Compound & Symmetry & Functional & Remark & Result & experiment \\
\hline
ZnMnF$_4$ (zinc manganese fluoride) & P2$_1$/c & r2SCAN+U and HSE06 & - & ion-clamped dielectric constant 2.29; ε$_{ionic}$ 5.30; refractive index 1.51; birefringence 0.031; below-bandgap Fresnel reflectance 0.042; α$_{el}$ 5.32 Å³ per formula unit & - \\
CaBi2B4O10 & P-1 & r²SCAN & - & ion-clamped dielectric constant 3.66; ε$_{ionic}$ 11.4; refractive index 1.91; birefringence 0.084; below-bandgap Fresnel reflectance 0.098; α$_{el}$ 22.6 Å³ per formula unit & - \\
Zn$_2$WMoN$_4$ (zinc tungsten molybdenum nitride) & P$\bar{6}$m2 & HSE06 & - & ion-clamped dielectric constant 11.9; refractive index 3.44; birefringence 0.843; below-bandgap Fresnel reflectance 0.302; α$_{el}$ 14.7 Å³ per formula unit & - \\
orthorhombic LaTiO$_3$ & Pnma & HSE06 & - & ion-clamped dielectric constant 5.15; refractive index 2.27; birefringence 0.049; below-bandgap Fresnel reflectance 0.151; α$_{el}$ 8.74 Å³ per formula unit & - \\
La3BiS6 & R-3 & HSE06 & - & ion-clamped dielectric constant 6.00; refractive index 2.45; birefringence 0.094; below-bandgap Fresnel reflectance 0.176; α$_{el}$ 43.8 Å³ per formula unit & - \\
Na$_2$ZrGe$_2$O$_7$ & P$\bar{1}$ & HSE06 & - & ion-clamped dielectric constant 3.01; refractive index 1.74; birefringence 0.064; below-bandgap Fresnel reflectance 0.072; α$_{el}$ 15.5 Å³ per formula unit & - \\
AgB2S4O16 & P-1 & r2SCAN and HSE06 & - & ion-clamped dielectric constant 2.58; ε$_{ionic}$ 2.54; refractive index 1.61; birefringence 0.207; below-bandgap Fresnel reflectance 0.054; α$_{el}$ 24.6 Å³ per formula unit & - \\
Cs3Bi & Fm-3m & r2SCAN and r2SCAN+rVV10 & - & ion-clamped dielectric constant 7.15; ε$_{ionic}$ 9.09; refractive index 2.67; birefringence 0.000; below-bandgap Fresnel reflectance 0.208; α$_{el}$ 31.4 Å³ per formula unit & - \\
hexagonal La2O2S & P-3m1 & r²SCAN & - & ion-clamped dielectric constant 4.87; ε$_{ionic}$ 11.2; refractive index 2.21; birefringence 0.016; below-bandgap Fresnel reflectance 0.141; α$_{el}$ 13.4 Å³ per formula unit & electronic permittivity 4.67, refractive index 2.2 (hexagonal, single crystal) \\
KBaAsO$_4$ & Pnma & HSE06 & - & ion-clamped dielectric constant 2.80; refractive index 1.67; birefringence 0.009; below-bandgap Fresnel reflectance 0.064; α$_{el}$ 10.6 Å³ per formula unit & - \\
ZnScInS$_3$ (zinc scandium indium sulfide) & Cmcm & HSE06 & - & ion-clamped dielectric constant 7.03; refractive index 2.65; birefringence 0.040; below-bandgap Fresnel reflectance 0.205; α$_{el}$ 21.3 Å³ per formula unit & - \\
Gd$_2$Hf$_2$O$_7$ (gadolinium hafnium oxide) & Fd$\bar{3}$m & HSE06, on the structure from r2SCAN & - & ion-clamped dielectric constant 4.06 & - \\
LaVF$_5$ (lanthanum vanadium fluoride) & C2/c & HSE06 & - & ion-clamped dielectric constant 2.20; refractive index 1.48; birefringence 0.038; below-bandgap Fresnel reflectance 0.038; α$_{el}$ 8.06 Å³ per formula unit & - \\
SrCuSbSe$_3$ & P2$_1$/m & r2SCAN and r2SCAN+rVV10 & - & ion-clamped dielectric constant 9.84; ε$_{ionic}$ 38.6; refractive index 3.14; birefringence 0.561; below-bandgap Fresnel reflectance 0.267; α$_{el}$ 27.0 Å³ per formula unit & - \\
SrLaMnNbO$_6$ & Pc & HSE06 & - & ion-clamped dielectric constant 4.45; refractive index 2.11; birefringence 0.024; below-bandgap Fresnel reflectance 0.127; α$_{el}$ 16.9 Å³ per formula unit & - \\
SrNb2V2O11 & Cm & r²SCAN & has imaginary modes & ion-clamped dielectric constant 4.54; refractive index 2.13; birefringence 0.175; below-bandgap Fresnel reflectance 0.130; α$_{el}$ 30.6 Å³ per formula unit; highest polar longitudinal optical phonon frequency 1013 1/cm & - \\
La$_3$BeInS$_7$ (lanthanum beryllium indium sulfide) & P6$_3$ & HSE06 & - & ion-clamped dielectric constant 6.15; refractive index 2.48; birefringence 0.014; below-bandgap Fresnel reflectance 0.181; α$_{el}$ 42.2 Å³ per formula unit & - \\
RbBrF$_6$ & R$\bar{3}$m & r²SCAN & has imaginary modes & ion-clamped dielectric constant 2.34; refractive index 1.53; birefringence 0.032; below-bandgap Fresnel reflectance 0.044; α$_{el}$ 9.71 Å³ per formula unit; highest polar longitudinal optical phonon frequency 600 1/cm & - \\
CrTiNbO$_6$ (chromium titanium niobium oxide) & P$\bar{4}$2$_1$m & PBEsol+U & - & ion-clamped dielectric constant 7.20; minimum optical phonon frequency at q = 0 37 1/cm; wavenumber of the highest vibrational mode at the Brillouin zone center with TO–LO splitting 813 1/cm; lowest polar phonon frequency 37 1/cm & - \\
PaCl$_5$ (protactinium chloride) & C2/c & HSE06 & - & ion-clamped dielectric constant 3.22; refractive index 1.80; birefringence 0.129; below-bandgap Fresnel reflectance 0.081; α$_{el}$ 18.2 Å³ per formula unit & - \\
Cs2ZrF6 & P-3m1 & HSE06 & - & ion-clamped dielectric constant 2.20; refractive index 1.48; birefringence 0.023; below-bandgap Fresnel reflectance 0.038; α$_{el}$ 12.0 Å³ per formula unit & - \\
beta-NaFeO2-type LiInSe$_2$ & - & HSE06 & - & ion-clamped dielectric constant 5.18; refractive index 2.28; birefringence 0.044; below-bandgap Fresnel reflectance 0.152; α$_{el}$ 14.4 Å³ per formula unit & refractive index 2.2988 (single crystal, at 2000 nm, greatest principal value, as-grown crystal, n_Z) \\
Sr$_2$Nb$_2$O$_7$ (strontium niobium oxide) & C2/m & HSE06 & - & ion-clamped dielectric constant 3.08; refractive index 1.76; birefringence 0.073; below-bandgap Fresnel reflectance 0.075; α$_{el}$ 19.2 Å³ per formula unit & Sr2Nb2O7 (Cmc21): refractive index 2.16 (at 589 nm, middle principal value) \\
NiAlF$_5$ (nickel aluminum fluoride) & Immm & r2SCAN+U and HSE06 & - & ion-clamped dielectric constant 2.09; ε$_{ionic}$ 4.27; refractive index 1.45; birefringence 0.035; below-bandgap Fresnel reflectance 0.033; α$_{el}$ 5.05 Å³ per formula unit & - \\